Formula	Space group	Case	Method	Remark	Result	experiment
CdMgPbBr$_{6}$	P$\bar{3}$1c	-	r2SCAN+rVV10	-	average net Bader charge per Pb atom 1.25 e; average net Bader charge per Mg atom 1.71 e; average net Bader charge per Cd atom 1.10 e; average net Bader charge per Br atom -0.68 e	-
Hf2Co12P7	P-6	-	r2SCAN	-	calculated band gap with SOC 0.00 eV	-
Ga$_{4}$AgBa$_{2}$Ge$_{3}$	P$\bar{4}$m2	neutral Ga self-interstitial ($\mathrm{Ga_{i}}$), 30-atom host supercell	HISS	-	density of states N(E) averaged over approximately E$_{F}$ ± 0.4 eV 0.252 states/eV per atom	-
Mg7Sn2Bi2	Cmmm	-	r2SCAN	-	distance to the convex hull 63 meV/atom; cohesive energy E$_{c}$ 2.32 eV/atom; density ρ 4.38 g/cm³; DFT+SOC formation energy -0.212 eV/atom	-
CoMoNb	P2/m	-	RPA@r2SCAN	doubtful: it includes the strain energy of another functional's geometry	ΔE relative to the I4mm configuration 62.99 meV/atom	-
Sr$_{3}$Si$_{2}$As$_{4}$	C2/c	-	r2SCAN + spin-orbit coupling	The undoped crystal's own electrons and holes change the coefficient by 10 μV/K or more up to 10¹⁸ per cm³ at 900 K, and the second set's often at heavier doping and lower temperature too. Those values hang on the gap, and on giving electrons and holes the same relaxation time. r2SCAN usually makes a gap too narrow. HSE06 gives these bands a gap of 1.47 eV	600 K conductivity-to-relaxation-time ratio (undoped) 6.7e-05 ×10¹⁸ per Ω m s; 900 K conductivity-to-relaxation-time ratio (undoped) 0.0065 ×10¹⁸ per Ω m s	-
La$_{2}$PAs	Imma	-	PBEsol	-	volume 27.6 A^3/atom	-
La3P2Te	P-3m1	(0001) surface, ending in half a plane of Te over La	r2SCAN+rVV10	-	Te surface-atom displacement along the outward normal, referenced to the slab center -0.12 Å	-
Ba6Ru3O14	P3	-	r2SCAN	-	spin polarization ratio at the Fermi level -100 %	-
CuPt$_{2}$	C2/c	-	r2SCAN+SOC	-	density of states N(E) averaged over approximately E$_{F}$ ± 0.2 eV 1.085 states/eV per atom	-
GaPtNb	F$\bar{4}$3m	-	TASK	-	average electron effective mass 0.16 mₑ	-
FeK$_{2}$P$_{2}$O$_{7}$	P$\bar{4}$2$_{1}$m	-	r2SCAN+U	-	specific heat at constant volume at 298 K 0.680 kJ/(kg K)	-
In$_{2}$Rh$_{4}$SrGe$_{4}$	I$\bar{4}$2m	-	r2SCAN	-	4d-projected electron count per Rh site in the occupied bands 8.4; band center ε_4d − E$_{F}$ of occupied Rh states -2.87 eV; 5s-projected electron count per In site in the occupied bands 1.3; band center ε_5s − E$_{F}$ of occupied In states -5.41 eV; 5p-projected electron count per In site in the occupied bands 1.8; band center ε_5p − E$_{F}$ of occupied In states -3.58 eV	-
wurtzite CdTe	P6$_{3}$mc	-	r2SCAN+rVV10	-	calculated energy gap 1.23 eV	CdTe (wurtzite, P63mc): band gap = 1.53 eV (nanostructure, micro-photoluminescence)
Co$_{3}$YO$_{6}$	C2/m	electrons as charge carriers	r2SCAN+U + spin-orbit coupling	-	Seebeck coefficient at 600 K and a carrier concentration of 1e+18 cm⁻³ -788 μV/K; Seebeck coefficient at 600 K and a carrier concentration of 1e+19 cm⁻³ -590 μV/K; Seebeck coefficient at 600 K and a carrier concentration of 1e+20 cm⁻³ -393 μV/K; Seebeck coefficient at 600 K and a carrier concentration of 1e+21 cm⁻³ -205 μV/K	-
Sn$_{2}$CuZr	P4/nmm	-	r2SCAN	-	lightness in the CIE L*a*b* color space 78; a* (CIELAB colour) 1; b* (CIELAB color) 0.00; C* value in CIELAB color space 1	-
Bi$_{6}$CoZr$_{10}$	P$\bar{3}$1m	-	r2SCAN	-	4d-projected electron count per Zr site in the occupied bands 3.2; band center ε_4d − E$_{F}$ of occupied Zr states -1.94 eV; 3d-projected electron count per Co site in the occupied bands 7.8; band center ε_3d − E$_{F}$ of occupied Co states -2.11 eV; 6s-projected electron count per Bi site in the occupied bands 1.6; band center ε_6s − E$_{F}$ of occupied Bi states -11.93 eV	-
OsKCl$_{6}$	C2/c	-	r2SCAN+rVV10 shifted to the HSE06 gap	-	calculated absorption onset relative to the band gap 0.10 eV; direct absorption onset at α = 10 μm⁻¹ 2.46 eV; direct optical absorption coefficient α at λ = 589 nm 0.00 per μm; ideal solar cell efficiency η (thickness L = 0.5 μm, direct absorption) 16.0 %	-
Cd7MgS7Se	R3m	-	SevenNet-l3i5 (machine-learned potential)	without LO-TO splitting	highest optical phonon frequency at Γ 333 1/cm	-
Hf$_{3}$SiC	Cmcm	-	r2SCAN	metallic, and in good metals electrons carry most of the heat	Pugh's ratio B/G 1.61; longitudinal elastic wave velocity (v$_{l}$) 5.19 km/s; shear sound velocity 3.02 km/s; mean sound velocity v$_{m}$ 3.35 km/s; θ$_{D}$ 393 K; κ$_{L}$,min 0.97 W/m-K	-
NaScS$_{2}$O$_{8}$	C2/m	-	r2SCAN	-	valence-band separation E$_{v1}$ − E$_{v2}$ 0.15 eV	-
GdAgCs$_{2}$Br$_{6}$	Fm$\bar{3}$m	-	r2SCAN+rVV10 shifted to the HSE06 gap	-	direct absorption onset at α = 10 μm⁻¹ 5.79 eV; direct optical absorption coefficient α at λ = 589 nm 0.00 per μm; ideal solar cell efficiency η (thickness L = 0.5 μm, direct absorption) 0.0 %	-
ScNbPt2Sn2	Pmn21	-	r2SCAN	-	electron DOS effective mass 1.3 mₑ; N$_{C}$ (300 K) 3.7e+19 cm⁻³; energy offset of the second conduction band from the first 0.00 eV; hole mass 0.86 mₑ; hole density-of-states effective mass 1.1 mₑ; 300 K effective density of valence-band states N$_{V}$ 3e+19 cm⁻³	-
SrPdH4	Immm	-	GW (G0W0 from PBEsol)	-	calculated lowest direct bandgap 3.091 eV	-
NbSi	Cmcm	-	PET-OMAD-S (machine-learned potential)	-	volume 15.1 A^3/atom	-
TiHf$_{2}$Se$_{3}$Te$_{3}$	P3m1	uniaxially strained by +4.5% along [11$\bar{2}$0]	HSE06+D3(BJ)	-	calculated energy gap 0.00 eV	-
Rb4CuGe2O7	P-1	-	r2SCAN+U	-	absolute value of eQV_zz/h at the germanium nucleus 49.8 MHz; highest Ge NQR frequency 8.02 MHz	-
MgZnS2	Cm	-	r2SCAN	-	G 26.1 GPa; E-modulus 69.4 GPa; Poisson coefficient 0.33; density ρ 3.02 g/cm³; inverse volume compressibility 67.9 GPa; A^U 0.13	-
IrRhGe$_{4}$	C2/c	-	r2SCAN	-	lightness in the CIE L*a*b* color space 79; a* (CIELAB colour) 3; b* (CIELAB color) 8; C* value in CIELAB color space 8	-
rutile TiO2	P42/mnm	Au on Ti's site	HSE06	further charges may be stable	transition level (1+/1-) above E$_{v}$ 1.59 eV; transition level (1+/1-) below E$_{c}$ 1.81 eV; double acceptor level (1-/2-) above E$_{v}$ 2.28 eV; double acceptor level (1-/2-) below E$_{c}$ 1.12 eV; triple acceptor level (2-/3-) above E$_{v}$ 2.58 eV; triple acceptor level (2-/3-) below E$_{c}$ 0.82 eV	-
GaPt$_{6}$V	P4/mmm	-	r2SCAN	-	avg. Bader vol. (V) 9.0 Å3; avg. Bader vol. (Pt) 16.6 Å3; avg. Bader vol. (Ga) 10.5 Å3	-
RbOH	Cmc2$_{1}$	-	r2SCAN	-	O–H nearest-neighbor distance 0.97 Å; Rb–O nearest-neighbor distance 2.84 Å	-